compound	space group	system	experiment	theory	remark	result
TiNbN2	P-6m2	-	-	rSCAN	-	near-Fermi-level density of states (DOS, window half-width ≈ 0.2 eV) 0.610 states/eV per atom; Fermi-surface average of vF 2.379 10⁵ m/s
VTiC	R3m, no. 160	-	-	GGA-PBEsol	-	near-Fermi-level density of states (DOS, window half-width ≈ 0.2 eV) 0.850 states/eV per atom; Fermi-surface average of vF 2.772 10⁵ m/s; G_VRH 46.60 GPa; isotropic Young's modulus in the Voigt–Reuss–Hill (VRH) scheme 128.9 GPa; elastic stiffness coefficient c11 333.8 GPa; elastic stiffness coefficient c12 120.5 GPa
L12 Pt3In	Pm-3m	-	-	GGA-PBEsol	-	near-Fermi-level density of states (DOS, window half-width ≈ 0.2 eV) 0.742 states/eV per atom; Fermi-surface average of vF 3.897 10⁵ m/s; intraband plasma frequency ωp (isotropic average) 4.946 eV; direction-averaged ρλ 9.392 10⁻¹⁶ Ω m²
bcc Rb	-	+2.4% (111) biaxial strain, out-of-plane dimension fixed	unstrained Rb (Im-3m): plasma energy 3.65 eV (from optical plasma edge, core polarisation neglected)	r²SCAN	-	near-Fermi-level density of states (DOS, window half-width ≈ 0.2 eV) 0.834 states/eV per atom; Fermi-surface average of vF 8.224 10⁵ m/s; intraband plasma frequency ωp (isotropic average) 3.753 eV; intraband plasma energy for polarisation parallel to the basal plane 3.755 eV; ħω_p,c 3.749 eV; direction-averaged ρλ 27.38 10⁻¹⁶ Ω m²
D022 VAl3	I4/mmm	+4.5% uniaxial strain along [110]	-	r²SCAN+D3(BJ)-ATM	doubtful	near-Fermi-level density of states (DOS, window half-width ≈ 0.2 eV) 0.167 states/eV per atom
NbCo2Al	P4/mmm	on the lattice of NbRu2Al	unstrained NbCo2Al (Fm-3m): ordered moment 0.67 μB (for Co)	DFT-LDA	-	near-Fermi-level density of states (DOS, window half-width ≈ 0.2 eV) 1.060 states/eV per atom; Fermi-surface average of vF 2.108 10⁵ m/s; degree of spin polarisation around EF 13.46 %; largest local magnetic moment (spin contribution) 0.754 μ_B
WMoP₂As₂	Cm, no. 8	+2% axial strain in the [001] direction	-	AM05	-	near-Fermi-level density of states (DOS, window half-width ≈ 0.2 eV) 0.191 states/eV per atom
Cu₂RhAg	P3m1, no. 156	at the lattice parameters of Ru₂RhAg	-	GGA-PBE	-	near-Fermi-level density of states (DOS, window half-width ≈ 0.2 eV) 0.801 states/eV per atom; Fermi-surface average of vF 3.863 10⁵ m/s